Computed values

Q: What does HSEsol give for Mg3Te2Se in Cc?
A: The volume is 30.5 Å³/atom.

Q: What does LAK give for MgHg5Se6 in R32, No. 155?
A: The volume is 30.9 Å³/atom.

Q: What does r2SCAN+rVV10 give for CaGe5P6Se17S in Pc, No. 7?
A: The volume is 25.0 Å³/atom.

Task: estimate the r²SCAN result for SrPb3S4 in Pm-3m.
Answer: volume 26.9 Å³/atom

Q: What does r²SCAN give for Ac3ScP2N6 in P-3m1, No. 164?
A: The volume is 15.7 Å³/atom.

Q: What does BLYP give for pyrophanite (MnTiO3)?
A: The volume is 11.2 Å³/atom.
As measured, MnTiO3 (R-3) has a volume of 10.89 Å³/atom (diffraction).

Q: What does r²SCAN give for LuBiO4 in I4_1/a, No. 88?
A: The volume is 12.7 Å³/atom.

Task: estimate the r²SCAN result for Zn3Se2O in Cmc2_1, No. 36.
Answer: volume 18.3 Å³/atom

Task: estimate the r2SCAN+rVV10 result for YbAl2Cl8 in I4_1/acd, No. 142.
Answer: volume 28.0 Å³/atom

Q: What does r2SCAN+U+rVV10 give for FeBr3 in R-3, No. 148?
A: The volume is 27.5 Å³/atom.

Task: estimate the GGA-PBEsol result for Rh2In2Sn in P-3m1.
Answer: volume 18.8 Å³/atom

Q: What does r²SCAN give for Ca5H2Si2O8 in P21/c?
A: The volume is 14.1 Å³/atom.

Task: estimate the MACE-MPA-0 (machine-learned potential) result for ordered PbSnSe0.25Te1.75 in R3m, No. 160 (at 1.5 GPa).
Answer: volume 32.2 Å³/atom

Q: What does r²SCAN give for WVRu6 in P-6m2, No. 187?
A: The volume is 13.8 Å³/atom.

Q: What does r2SCAN+rVV10 give for CsRb(O2)Cl in Cm, No. 8?
A: The volume is 28.4 Å³/atom.

Task: estimate the r²SCAN result for SrPd12B6 in R-3m.
Answer: volume 13.6 Å³/atom

Task: estimate the r²SCAN result for cubic struvite analogue CsMgAsO4·6H2O.
Answer: volume 10.5 Å³/atom
In experiments on CsMgAsO4·6H2O (F-43m), the volume is 10.49 Å³/atom (293 K, diffraction).

Task: estimate the r²SCAN result for CO2 in C2/m, No. 12.
Answer: volume 10.1 Å³/atom
Experiment gives CO2 (Pa-3) a volume of 14.82 Å³/atom (150 K, diffraction).

Task: estimate the r²SCAN result for La6Ga11TaO28 in C2, No. 5.
Answer: volume 13.1 Å³/atom

Task: estimate the r²SCAN result for BaAlSi in P-6m2, No. 187.
Answer: volume 27.9 Å³/atom

Q: What does r2SCAN+rVV10 give for C12H20N2O2 in P-1, No. 2?
A: The volume is 8.1 Å³/atom.

Q: What does rigid-ion Morse (force field) give for ordered Zr0.5Ti0.5O2 in P-42_1m, No. 113 (+1% uniaxial strain along [001])?
A: The volume is 11.7 Å³/atom.

Task: estimate the PET-OMAD-S (machine-learned potential) result for SrSnSe2 in Cm, No. 8.
Answer: volume 28.4 Å³/atom

Q: What does r²SCAN give for K3NaCe2O6 in C2/m?
A: The volume is 16.7 Å³/atom.